{"compound": "Y2Si4CN6", "space_group": "No. 14", "system": "T = 600 K", "method": "r2SCAN", "grain-interior phonon thermal conductivity parallel to a at 100 nm grain size [W m⁻¹ K⁻¹]": 2.2, "b-axis κph within one 100 nm crystallite [W m⁻¹ K⁻¹]": 1.7, "lattice thermal conductivity κL of an individual 100 nm crystallite along the c axis [W m⁻¹ K⁻¹]": 2.2}
{"compound": "Nb2ZnAl3 intermetallic", "space_group": "No. 194", "method": "r2SCAN", "modulus of elasticity in shear [GPa]": 112, "tensile modulus [GPa]": 269, "transverse contraction ratio": 0.21, "ρ [g cm⁻³]": 5.96, "B [GPa]": 154, "universal anisotropy index A^U": 0.01}
{"compound": "9R-ZnS", "method": "HSE06", "calculated smallest valence-to-conduction band separation at the same k-point [eV]": 3.42, "calculated SOC-corrected band gap [eV]": 3.40, "measured": "ZnS (phase not stated): band gap = 3.54 eV (300 K, direct); ZnS (β, F-43m): band gap = 3.6 eV (0 K)"}
{"compound": "cesium copper carbide (CsCuC2)", "space_group": "No. 123", "system": "lattice parameters set to RbCuC2 values", "method": "HISS+SOC", "calculated energy band gap [eV]": 2.94}
{"compound": "BiMnSbO6", "space_group": "No. 102", "system": "121Sb nuclear gamma resonance (NGR) spectrum", "method": "r2SCAN", "isomer shift (IS) at the Sb site relative to InSb [mm/s]": 7.23, "Mössbauer quadrupole coupling of antimony [mm/s]": -2.60, "zz component of the Sb electric-field-gradient tensor in its principal axis system [×10²¹ V/m²]": 5.93, "quadrupole asymmetry parameter for antimony": 0.02}
{"compound": "chalcopyrite AgTlSe2", "space_group": "I-42d", "method": "r2SCAN", "ρ [g cm⁻³]": 6.671, "mean nearest-neighbor separation [Å]": 2.655, "lattice constant a [Å]": 6.178, "cell parameter along the c axis [Å]": 12.27, "mean distance d_avg of the 4 nearest atoms from the Tl site [Å]": 2.697}
{"compound": "ZrO2", "space_group": "Pnma", "method": "PBEsol", "volume per atom [A^3/atom]": 21.0, "measured": "ZrO2 (P21/c): volume = 11.72 Å³/atom (diffraction)"}
{"compound": "C9H10Br2N2O3", "space_group": "No. 2", "method": "r2SCAN+rVV10", "E_hull [meV atom⁻¹]": 271, "cohesive energy [eV/atom]": 4.67, "ρ [g cm⁻³]": 2.07}
{"compound": "BaAuSF", "space_group": "No. 67", "system": "interstitial hydrogen", "method": "HSE06", "remark": "further charges may be stable", "(-/+) CTL above the VBM [eV]": 1.35, "(-/+) CTL below the CBM [eV]": 1.00}
{"compound": "Ba6SrZr(BO3)6 (02-21)", "space_group": "No. 148", "system": "2 O termination above B, from the bulk band edges", "method": "HSE06", "surface electron affinity χ [eV]": 0.75}
{"compound": "SrNbO2N", "space_group": "No. 99", "method": "r2SCAN", "E_hull [meV atom⁻¹]": 23, "cohesive energy [eV/atom]": 6.27, "ρ [g cm⁻³]": 5.36}
{"compound": "(NH4)2SrFe(CN)6", "space_group": "No. 14", "method": "r2SCAN+rVV10", "pressure coefficient of the band gap dE_g/dP [meV/GPa]": 10.7, "calculated dE_g/d ln V [eV]": -0.37, "calculated direct-gap volume deformation potential aV [eV]": -0.37, "B [GPa]": 34.9}
{"compound": "GdPd", "space_group": "Cmcm", "method": "r2SCAN", "ħω_p (intraband, unscreened) [eV]": 4.43, "minimum principal-axis bare plasma energy ħω_p,min [eV]": 3.66, "lowest bulk plasmon energy [eV]": 11.66, "solar energy absorption of an opaque layer [%]": 46, "daylight transmission at 10 nm thickness [%]": 31, "spectral width of the indefinite-permittivity range [eV]": 0.00}
{"compound": "PbCd(CO3)2", "space_group": "R-3", "method": "r2SCAN", "zz component of the O electric-field-gradient tensor in its principal axis system [×10²¹ V/m²]": 12.0, "quadrupole asymmetry parameter for oxygen": 0.99, "magnitude of e²qQ/h at the O site [MHz]": 7.41, "highest nuclear quadrupole resonance frequency of oxygen [MHz]": 1.96}
{"compound": "tantalum gallium germanide (Ta5GaGe2)", "space_group": "No. 140", "method": "r2SCAN", "n(Ta 5d) per atom summed over filled states": 4.1, "normalized first moment of the occupied Ta 5d projected density of states about EF [eV]": -2.51, "n(Ga 4s) per atom summed over filled states": 1.1, "normalized first moment of the occupied Ga 4s projected density of states about EF [eV]": -7.58, "n(Ga 4p) per atom summed over filled states": 2.5, "normalized first moment of the occupied Ga 4p projected density of states about EF [eV]": -3.20}
{"compound": "BaCu2Ge3O9·H2O", "space_group": "Cmcm", "method": "r2SCAN", "pressure coefficient of the band gap dE_g/dP [meV/GPa]": 10.0, "calculated dE_g/d ln V [eV]": -0.92, "calculated direct-gap volume deformation potential aV [eV]": 3.05, "relative change in magnetic moment per unit volumetric strain, (dM/M)/(dV/V)": 0.05, "B [GPa]": 92.3}
{"compound": "Al3Ga5Si4O20", "space_group": "P1", "method": "PBEsol", "remark": "doubtful: the cell isn't fully relaxed", "compression modulus [GPa]": 139}
{"compound": "yttrium platinum oxide (Y6PtO12)", "space_group": "No. 148", "method": "r2SCAN", "yttrium phonon band centre [cm⁻¹]": 183, "platinum phonon band centre [cm⁻¹]": 196, "oxygen phonon band centre [cm⁻¹]": 403}
{"compound": "defect chalcopyrite ZnGa2Te4", "system": "fluorine dopant on a tellurium site", "method": "r2SCAN+rVV10 with HSE06 band edges", "remark": "further charges may be stable", "(-/+) CTL above the VBM [eV]": 0.90, "(-/+) CTL below the CBM [eV]": 0.90}
{"compound": "scandium titanium oxide (Sc2TiO5)", "space_group": "No. 36", "method": "r2SCAN", "NLO coefficient d_powder [pm/V]": 1.45, "max. d_SHG (all polarizations parallel) [pm/V]": 2.43, "Miller's rule coefficient Δ [pm/V]": 0.037}
{"compound": "TaTeO5", "space_group": "No. 1", "method": "r2SCAN", "Fröhlich α (electrons)": 2.27, "polaronic binding energy of a conduction electron [meV]": 167, "Fröhlich polaron coupling constant for holes": 3.58, "hole-polaron binding energy Eb [meV]": 269}
{"compound": "SrLaIn intermetallic", "space_group": "No. 156", "method": "r2SCAN", "spectral position of the reflectivity minimum [nm]": 390, "reflectivity at the dip [%]": 41}
{"compound": "cadmium manganese sulfide (CdMnS2)", "space_group": "No. 156", "method": "r2SCAN", "E_hull [meV atom⁻¹]": 19, "cohesive energy [eV/atom]": 3.50, "ρ [g cm⁻³]": 4.10}
{"compound": "RbLu(SO4)2", "space_group": "P2/c", "system": "at 600 K", "method": "r2SCAN", "phonon thermal conductivity (κph) [W m⁻¹ K⁻¹]": 0.87, "kL (no isotope scattering) [W m⁻¹ K⁻¹]": 0.87, "lattice thermal conductivity at a grain size of 100 nm [W m⁻¹ K⁻¹]": 0.83, "lattice thermal diffusivity (D_lat) [mm²/s]": 0.34, "CV [MJ/(m³ K)]": 2.54}
{"compound": "Ba2Pt2Au intermetallic", "space_group": "No. 71", "method": "r2SCAN", "real permittivity ε′ at 633 nm": 1.6, "imaginary permittivity ε″ at 633 nm": 12}
{"compound": "cubic RbF (100) on orthorhombic RbO (011), coincidence cell 2", "method": "r2SCAN+rVV10 with HSE06 band edges", "valence band lineup (RbF measured from RbO) [eV]": -4.37, "conduction band lineup (RbF measured from RbO) [eV]": -0.122}
{"compound": "TaFe4 intermetallic", "space_group": "No. 87", "method": "r2SCAN", "Ta atomic magnetic moment μ(Ta) [μB]": -0.60, "Fe atomic magnetic moment μ(Fe) [μB]": 2.51}
{"compound": "calcium fluoride (CaF2)", "space_group": "No. 225", "method": "B3LYP", "isotropic modulus of rigidity [GPa]": 41.1, "Young's modulus of a randomly oriented polycrystal [GPa]": 106, "isotropic Poisson's ratio": 0.286, "elastic stiffness c11 [GPa]": 162, "elastic stiffness c12 [GPa]": 42.4, "elastic stiffness c13 [GPa]": 42.4, "measured": "shear modulus = 42 GPa (cubic, 293 K, polycrystal average from single-crystal data), Young's modulus = 110 GPa, Poisson's ratio = 0.29 (cubic, polycrystal, 293 K), C11 = 164 GPa (single crystal, 300 K), C12 = 43.98 GPa (single crystal, 298 K)"}
{"compound": "cesium chromium oxide (Cs6Cr2O7)", "space_group": "No. 14", "method": "r2SCAN+U", "elastic tensor component C11 [GPa]": 47.4, "elastic tensor component C12 [GPa]": 25.4, "elastic tensor component C13 [GPa]": 21.9, "elastic tensor component C22 [GPa]": 61.3, "elastic tensor component C23 [GPa]": 27.0, "elastic tensor component C33 [GPa]": 50.2}
{"compound": "neodymium iridium oxide (Nd5Ir2O12)", "space_group": "No. 12", "method": "r2SCAN", "heat of formation [eV/atom]": -2.76}
{"compound": "strontium copper ruthenium oxide (Sr3Cu2RuO9)", "space_group": "No. 164", "method": "r2SCAN+U", "magnitude of e²qQ/h at the Ru site [MHz]": 9.35, "highest nuclear quadrupole resonance frequency of ruthenium [MHz]": 2.81}
{"compound": "K2SeBr6", "space_group": "No. 225", "method": "r2SCAN", "r2SCAN band gap without spin-orbit coupling [eV]": 1.79}